First-principles data

Formula, Space group, experiment, Method, Result
NpGe2F8, C2/m, -, r2SCAN+rVV10, mean Bader basin volume (Np) 15.8 Å³; mean Bader basin volume (Ge) 19.0 Å³; mean Bader basin volume (F) 13.1 Å³
TaCuO3, Pnma, "TaCuO3 (R-3c): band gap 2.23 eV (powder, diffuse reflectance)", HSE06 hybrid DFT, calculated band gap 2.15 eV
Ag2MgSr, P6_3/mmc, -, r2SCAN meta-GGA, field gradient Vzz (Sr) -4.30 ×10²¹ V/m²; field gradient's asymmetry (Sr) 0.00; quadrupole coupling size (Sr) 31.7 MHz; highest NQR line (Sr) 5.29 MHz; field gradient Vzz (Mg) 2.23 ×10²¹ V/m²; field gradient's asymmetry (Mg) 0.00
VSn2BaF8, P-1, -, r2SCAN+U shifted to the HSE06 gap, calculated onset above band gap 0.29 eV; onset of direct absorption at 10 per μm 3.92 eV; direct absorption at 589 nm 0.031 per μm; efficiency of an ideal solar cell 0.5 μm thick by direct absorption 10.8 %